Calculated properties

## RuGe₂ [No. 139]
DFT (PBEsol) results
lowest zone-center optical phonon frequency (negative if imaginary): 122.9 cm⁻¹

## AlGa₂P₃ [No. 119]
GFN1-xTB (tight binding) results
lowest zone-center optical phonon frequency (negative if imaginary): 87.36 cm⁻¹

## TaZrCN [No. 123]
DFT-LDA results
lowest zone-center optical phonon frequency (negative if imaginary): 181.6 cm⁻¹

## TiTaGe2 [Pmmm]
DFT (PBEsol) results
lowest zone-center optical phonon frequency (negative if imaginary): 96.07 cm⁻¹

## Al₂GaAs₂Sb [No. 119]
PET-OMat-S (machine-learned potential) results
lowest zone-center optical phonon frequency (negative if imaginary): 65.23 cm⁻¹

## rock-salt BaS, biaxially strained by +2.4% in the (001) plane, cell otherwise fixed
PET-OMat-S+D3(BJ) (machine-learned potential) results
lowest zone-center optical phonon frequency (negative if imaginary): 118.6 cm⁻¹

## Ti₂ZrVN₄ [No. 123]
DFT (PBEsol) results
lowest zone-center optical phonon frequency (negative if imaginary): 143.9 cm⁻¹

## cubic antiperovskite Sr₃NSb
DFT (PBEsol) results
lowest zone-center optical phonon frequency (negative if imaginary): 77.42 cm⁻¹
average κL at room temperature: 2.557 W m-1 K-1
directionally averaged lattice thermal conductivity at room temperature without isotope scattering: 2.565 W m-1 K-1

## LaHF [No. 216], P = 12 GPa
DFT-LDA results
remark: doubtful
lowest zone-center optical phonon frequency (negative if imaginary): 341.7 cm⁻¹

## Nb₂WHfN₄ [No. 187]
PET-MAD-S 1.6 (machine-learned potential) results
lowest zone-center optical phonon frequency (negative if imaginary): 81.28 cm⁻¹

## AlRhNi [No. 156]
DFT (PBEsol) results
lowest zone-center optical phonon frequency (negative if imaginary): 105.7 cm⁻¹
ab-plane electron-phonon resistivity at room temperature: 8.039 μΩ·cm
c-axis electron-phonon resistivity at room temperature: 17.80 μΩ·cm
λ: 0.210
electronic mean free path ℓ at room temperature: 10.13 nm

## Al₂CuNi [No. 123]
DFT (PBE) results
lowest zone-center optical phonon frequency (negative if imaginary): 143.0 cm⁻¹

## In₃PAsSb [No. 44]
PET-OMAD-S (machine-learned potential) results
lowest zone-center optical phonon frequency (negative if imaginary): 42.04 cm⁻¹

## NbVHfN₃ [No. 107]
PET-MAD-S 1.6 (machine-learned potential) results
lowest zone-center optical phonon frequency (negative if imaginary): 114.2 cm⁻¹

## ZrTi2NbN4 [P4mm]
DFT (r2SCAN) results
lowest zone-center optical phonon frequency (negative if imaginary): 147.3 cm⁻¹

## hexagonal diamond Si [No. 194], +2.25% shear deformation between [11̄00] and [112̄0]
DFT (PBEsol) results
lowest zone-center optical phonon frequency (negative if imaginary): 93.63 cm⁻¹

## fluorite CdF2 [Fm-3m], +1.6% biaxial strain in the (001) plane
DFT (PBEsol) results
lowest zone-center optical phonon frequency (negative if imaginary): 201.6 cm⁻¹

## 2H-GaAs
PBE+D3(BJ) results
lowest zone-center optical phonon frequency (negative if imaginary): 52.08 cm⁻¹

## wurtzite BP [No. 186], P = 1.5 GPa
PET-OMat-S+D3(BJ) (machine-learned potential) results
lowest zone-center optical phonon frequency (negative if imaginary): 209.9 cm⁻¹
average κL at room temperature: 445.5 W m-1 K-1
phonon thermal conductivity κph in the plane normal to c at room temperature: 470.8 W m-1 K-1
κph ∥ c at room temperature: 394.8 W m-1 K-1
directionally averaged lattice thermal conductivity at room temperature without isotope scattering: 491.5 W m-1 K-1
experiment: BP (F-43m) at ambient pressure: thermal conductivity 350 W/(m K) (300 K)

## Ru2NiCo [R-3m]
PET-OMat-S (machine-learned potential) results
lowest zone-center optical phonon frequency (negative if imaginary): 95.88 cm⁻¹

## CdHgSe2 [P-4m2]
PET-OMAD-S (machine-learned potential) results
lowest zone-center optical phonon frequency (negative if imaginary): 26.07 cm⁻¹

## Ti₂MoHfN₄ [No. 119]
PET-MAD-S 1.6 (machine-learned potential) results
lowest zone-center optical phonon frequency (negative if imaginary): -209.4 cm⁻¹

## RuZr₂C [No. 194]
PET-OMat-S (machine-learned potential) results
lowest zone-center optical phonon frequency (negative if imaginary): 42.24 cm⁻¹

## SnTiS₂Se₂ [No. 156]
PET-OMat-S+D3(BJ) (machine-learned potential) results
lowest zone-center optical phonon frequency (negative if imaginary): 23.55 cm⁻¹